r2SCAN+U run on CsCuPdF5 in Imma finished: volume per atom = 17 Å3/atom
rVV10 run on HfTiPtSe6 in P3m1 finished: volume per atom = 24 Å3/atom
r2SCAN+U run on Ba3NpPu2O9 in P-3m1 finished: volume per atom = 17 Å3/atom
r2SCAN+rVV10 run on CsAuTlIn3 in Cmcm finished: volume per atom = 29 Å3/atom
DFT-r2SCAN run on Rb2GaPu3O12 in C2/m finished: volume per atom = 17 Å3/atom
DFT-r2SCAN run on Sr2HgIrO6 in R-3 finished: volume per atom = 14 Å3/atom
DFT-r2SCAN run on ZnHfRuO6 in P321 finished: volume per atom = 11 Å3/atom
DFT-r2SCAN run on ordered TiTa2.5Nb0.5 in I4/mmm finished: volume per atom = 18 Å3/atom
DFT-PBEsol run on chalcopyrite CuAlS2 finished: volume per atom = 18 Å3/atom; vs expt.: volume = 18.57 Å³/atom (diffraction)
DFT-r2SCAN run on Ca2RhZn in Amm2 finished: volume per atom = 24 Å3/atom
PET-OMAD-S (machine-learned potential) run on ordered Hf2.5Zr0.5ZnO in Amm2, at 16 GPa finished: volume per atom = 15 Å3/atom
DFT-PBEsol run on Ta2Se3 in P21/m finished: volume per atom = 19 Å3/atom
r2SCAN+U run on CaMnSiO4(OH) in P212121 finished: volume per atom = 10 Å3/atom; vs expt.: volume = 10.21 Å³/atom (300 K, diffraction)
DFT-r2SCAN run on K5BrO6 in C2/m finished: volume per atom = 17 Å3/atom
DFT-r2SCAN run on TlCuSn2S4 in Cmcm finished: volume per atom = 23 Å3/atom
DFT-PBEsol run on KCdP in P4/nmm finished: volume per atom = 25 Å3/atom